How well do first-principles methods describe FeSi-type CrSi?

Volume. In the lab it is 12.33 Å³/atom (diffraction). Calculations give 11.77 Å³/atom with OFR2, 12.33 Å³/atom with r²SCAN, 12.07 Å³/atom with PET-OMat-S (machine-learned potential), 12.11 Å³/atom with PET-OMATPES (a learned potential that was trained on r²SCAN), at its own relaxed structure and not DFT's, 11.76 Å³/atom with GGA-PBEsol, 12.38 Å³/atom with RPBE, 11.74 Å³/atom with PET-OMAD-S (machine-learned potential), 12.53 Å³/atom with MACE-MPA-0 (a learned potential that was trained on PBE), at its own relaxed structure and not DFT's, 12.6 Å³/atom with PBE0, 11.65 Å³/atom with HSE, 12.22 Å³/atom with rVV10, 12.11 Å³/atom with GGA-PBE, 12 Å³/atom with rev-vdW-DF2 and 11.55 Å³/atom with DFT-LDA.

Lattice constant a. Measurements give 4.62 Å (B20 (FeSi type)). Calculations give 4.661 Å with HSE, 4.581 Å with HSE06+D3, 4.665 Å with r²SCAN0, 4.514 Å with DFT-LDA, 4.617 Å with revPBE, 4.595 Å with BEEF-vdW, 4.592 Å with MS2, 4.593 Å with GGA-PBE, 4.558 Å with r²SCAN, 4.639 Å with r²SCANh, 4.613 Å with HSEsol, 4.654 Å with PBE0, 4.578 Å with optB86b-vdW and 4.548 Å with GGA-PBEsol.

Band gap. Experiment gives 0 eV (metallic, no gap). Calculations give 0.00 eV with BEEF-vdW, 0.00 eV with vdW-DF3-opt2, 0.00 eV with WC, 0.00 eV with LAK, 0.00 eV with GGA-PBE, 0.00 eV with HSE, 0.00 eV with MS1, 0.00 eV with GGA-PBEsol, 0.00 eV with r²SCAN, 0.00 eV with DFT-LDA, 0.00 eV with OFR2, 0.00 eV with PBEsol+DMFT, 0.00 eV with PBE+rVV10L and 0.00 eV with TPSS.

Entropy at 300 K. Experiment gives 43.9 J/(mol K) (standard entropy, 298 K), 42.28 J/(mol K) (standard entropy, 298.15 K), 10.5 cal/(mol K) (standard entropy, 298 K) and 10.46 cal/(mol K) (standard entropy, 298 K). Calculations give 42.78 J/(K mol CrSi) with r²SCAN, 42.82 J/(K mol CrSi) with PET-OMAD-S (machine-learned potential) and 42.12 J/(K mol CrSi) with GGA-PBEsol.

Thermal expansion at 300 K. Measurements give 11.3 10⁻⁶/K (cubic). Calculations give 8.703 10⁻⁶/K with PET-OMAD-S (machine-learned potential), 7.079 10⁻⁶/K with GGA-PBEsol and 9.4 10⁻⁶/K with r²SCAN.

Heat capacity at 300 K. In the lab it is 45.2 J/(mol K) (heat capacity, B20, 298 K), 45.1 J/(mol K) (heat capacity, 298 K), 44.88 J/(mol K) (heat capacity, 298.15 K) and 10.792 cal/(mol K) (heat capacity, 298 K). Calculations give 42.94 J/(K mol CrSi) with PET-OMAD-S (machine-learned potential), 43.8 J/(K mol CrSi) with GGA-PBEsol and 43.8 J/(K mol CrSi) with r²SCAN.